DFT results

With r2SCAN+rVV10, we obtain for cubic Sr$_8$ON$_4$ in No. 216 a main component V$_{zz}$ of the EFG tensor at O of 0.00 ×10²¹ V/m², a main component V$_{zz}$ of the EFG tensor at N of -1.17 ×10²¹ V/m², a nitrogen electric field gradient (EFG) asymmetry parameter of 0.00, a N NQCC (absolute value) of 0.579 MHz and a highest ν$_{NQR}$(N) of 0.434 MHz.
With r2SCAN, we obtain for monoclinic Y$_2$Hf$_4$In$_3$N$_3$ in No. 15 a formation energy of -1.19 eV atom⁻¹.
Calculations on a missing Te atom (v$_\text{Te}$) in orthorhombic ordered MgTe$_{0.75}$S$_{0.25}$ in No. 31 (2a position with (x, y, z) = (0, 0.16, 0.61)) with r2SCAN+rVV10 with HSE06 band edges (remark: further charges may be stable) yield a number of unpaired electrons in the +2 charge state of 0.00, a number of unpaired electrons in the 0 charge state of 0.00 and a number of unpaired electrons in the -1 charge state of 1.
With PET-OMat-S (machine-learned potential), we obtain for hexagonal TaAs$_2$ in No. 181 a lowest optical phonon frequency at Γ (imaginary shown as negative) of 53.43 1/cm.
Calculations on F-43m BAs(111)B on I41/amd ZrSiO4(100) with r2SCAN+rVV10 with HSE06 band edges yield a valence band offset ΔE$_v$ (positive if lower in ZrSiO$_4$) of 4.89 eV and a conduction band offset ΔE$_c$ (positive if lower in ZrSiO$_4$) of 0.154 eV.
With r2SCAN+D3(BJ), we obtain for trigonal In$_2$Al$_4$As$_5$Sb in No. 156 a calculated minimum direct band gap of 0.889 eV.
With r2SCAN, we obtain for monoclinic BaCaAg$_4$S$_4$ in No. 12 a D$_{calc}$ of 5.432 g cm⁻³, an average nearest-neighbor distance ⟨d$_{NN}$⟩ of 2.697 Å, a lattice parameter along the a axis of 15.90 Å, a lattice constant b of 4.299 Å, a lattice parameter c of 7.455 Å and a cell angle beta (conventional cell) of 117.8 degrees.
Calculations on monoclinic Ba$_6$Bi$_3$P in No. 14 with r2SCAN+rVV10 yield a shear modulus of 9.6 GPa, a Young modulus of 25.5 GPa, a Poisson's ratio of 0.33, a D$_{calc}$ of 5.31 g cm⁻³, a K of 24.0 GPa and a universal anisotropy index (5G_V/G$_R$ + K$_V$/K$_R$ − 6) of 0.63.
Calculations on monoclinic K$_3$PmBi$_2$Se$_6$ in No. 12 with r2SCAN+rVV10 yield an effective mass of electrons along the crystallographic a axis of 0.40 m_e, an electron effective mass along b of 0.41 m_e and an electron effective mass perpendicular to the ab plane of 6.4 m_e.
Calculations on the (12$\bar{3}$) facet of triclinic VMo$_{12}$Si$_{23}$ in No. 1 with r2SCAN yield a specific surface energy of 1.99 J m⁻².
Calculations on tetragonal PbO$_2$ in No. 87 with r2SCAN yield a mean Bader atomic volume of lead of 14.5 Å3 and a mean Bader atomic volume of oxygen of 15.7 Å3.
With r2SCAN+rVV10, we obtain for a neutral missing W atom (v$_\text{W}$) in 2H-WSe$_2$ in No. 194 (W-rich regime) a change in net magnetisation of 0.0 Bohr magnetons.
Calculations on Y on the Cd site (Y$_\text{Cd}$) in hawleyite (CdS) (optimal growth conditions for forming the defect) with r2SCAN with HSE06 band edges (remark: further charges may be stable) yield a formation energy at the VBM for charge state +1 of -0.96 eV and a formation energy at the VBM for charge state 0 of 1.12 eV.
With r2SCAN, we obtain for hexagonal ScZnIn in No. 186 a width of the hyperbolic frequency range of 0.00 eV and an average imaginary part of the interband relative permittivity (800–2500 nm) of 28.
With r2SCAN, we obtain for cubic Co$_2$NbGa in No. 216 a V/N of 13.6 Å3/atom. Measurements on Co2NbGa (Fm-3m) find a volume of 13.17 Å³/atom (diffraction).
Calculations on orthorhombic Cu$_2$HgSnSe$_4$ in No. 31 with r2SCAN+rVV10 yield a phonon contribution to the Helmholtz free energy (T = 50 K) of 23 meV per atom, a phonon contribution to the Helmholtz free energy (T = 100 K) of 16 meV per atom, a phonon contribution to the Helmholtz free energy (T = 200 K) of -11 meV per atom, a phonon contribution to the Helmholtz free energy (T = 298 K) of -48 meV per atom, a phonon contribution to the Helmholtz free energy (T = 600 K) of -208 meV per atom and a phonon contribution to the Helmholtz free energy (T = 1000 K) of -480 meV per atom.